{"formula": "monolayer PtTeS stacked on monolayer WTeS", "xc": "HSE06 with r²SCAN's spin-orbit shift", "theoretical bandgap of WTeS [eV]": 1.649, "theoretical bandgap of PtTeS [eV]": 1.230}
{"formula": "BaPd4B", "sg": "Pnma", "xc": "r2SCAN", "rigidity modulus [GPa]": 39.9, "E-modulus [GPa]": 106, "Poisson's ratio": 0.33, "density [g/cm^3]": 9.12, "B [GPa]": 105, "elastic anisotropy index Aᵁ": 0.23}
{"formula": "Cu3AsO4", "sg": "P-43m", "case": "electrons", "xc": "HSE06 + SOC", "absolute Seebeck coefficient S(T = 900 K) at doping level N = 1e+18 cm⁻³ [μV/K]": -180, "absolute Seebeck coefficient S(T = 900 K) at doping level N = 1e+19 cm⁻³ [μV/K]": -186, "absolute Seebeck coefficient S(T = 900 K) at doping level N = 1e+20 cm⁻³ [μV/K]": -132}
{"formula": "Ru2VO6", "sg": "P4_2/mnm", "xc": "HSE06", "c33 [GPa]": 353.8, "c44 [GPa]": 136.7, "Hill-averaged Poisson ratio": 0.337, "longitudinal wave velocity of the polycrystalline aggregate [km/s]": 8.266, "aggregate shear-wave velocity VS [km/s]": 4.100, "θD^el [K]": 636.3}
{"formula": "SnSiO3", "sg": "R-3", "case": "p-type carriers", "xc": "HSE06 + SOC", "absolute Seebeck coefficient S(T = 300 K) at doping level N = 1e+18 cm⁻³ [μV/K]": 384, "absolute Seebeck coefficient S(T = 300 K) at doping level N = 1e+19 cm⁻³ [μV/K]": 195, "absolute Seebeck coefficient S(T = 300 K) at doping level N = 1e+20 cm⁻³ [μV/K]": 60}
{"formula": "scandium(III) telluride", "sg": "P2_1/m", "xc": "PBEsol", "atomic volume [Å^3/atom]": 28.8, "expt.": "Sc2Te3 (Fddd): volume 29.41 Å³/atom (298 K, diffraction)"}
{"formula": "Sn3GeO8", "sg": "Immm", "xc": "r²SCAN + SOC", "ni at 900 K [cm⁻³]": 6.8e+14}
{"formula": "LiHfNiGa", "sg": "F-43m", "xc": "r2SCAN", "mean Bader effective charge QB of Li [e]": 0.81, "mean Bader effective charge QB of Hf [e]": 1.34, "mean Bader effective charge QB of Ni [e]": -1.42, "mean Bader effective charge QB of Ga [e]": -0.73}
{"formula": "Li5TaO5", "sg": "C2/m", "case": "missing tantalum atom, in the growth regime where the defect forms most readily", "xc": "r²SCAN with HSE06 band edges", "remark": "further charges may be stable", "energy of defect formation with the Fermi level at the gap centre [eV]": 3.98}
{"formula": "Mg13Ag3", "sg": "P-6m2", "xc": "r2SCAN", "unscreened Drude plasma energy [eV]": 6.17, "lowest bare plasma energy over all polarisations [eV]": 6.10, "lowest bulk plasmon energy [eV]": 10.73, "Q_LSP (−ε′/ε″) at 633 nm": 1.5, "solar absorptance of an opaque sample [%]": 17, "light transmittance τv of a 10 nm layer [%]": 18}
{"formula": "Sc3MgCo2", "sg": "P4/mmm", "xc": "r2SCAN", "mean Sc Bader volume [Å3]": 12.7, "mean Mg Bader volume [Å3]": 22.1, "mean Co Bader volume [Å3]": 25.1}
{"formula": "Ni4S", "sg": "P-421c", "xc": "PBEsol", "bulk modulus [GPa]": 207}
{"formula": "Li2CdSiS2Se2", "sg": "Cc", "xc": "vdW-DF-C09", "theoretical band-gap energy [eV]": 2.02}
{"formula": "CaNiF4", "sg": "C2/c", "xc": "r²SCAN+U", "mean local plus induced spin moment per Ni atom [μ_B]": 2}
{"formula": "defect chalcopyrite CdAl2Se4", "sg": "I-4", "case": "on the lattice of MgAl2Se4", "xc": "r2SCAN", "theoretical band-gap energy [eV]": 2.73, "expt.": "unstrained CdAl2Se4 (I-4): band gap 3.08 eV (13 K, optical energy gap)"}
{"formula": "baddeleyite-type hafnium oxide", "case": "magnesium–vacancy defect pair (Mg_{Hf}–v_{O})", "xc": "HSE06", "remark": "the host may rearrange around Mg_Hf–v_O(+2)", "association energy (energy released on pairing) for (Mg_{Hf}–v_{O})^+2 from Mg_{Hf}^0 + v_{O}^+2 [eV]": 1.07}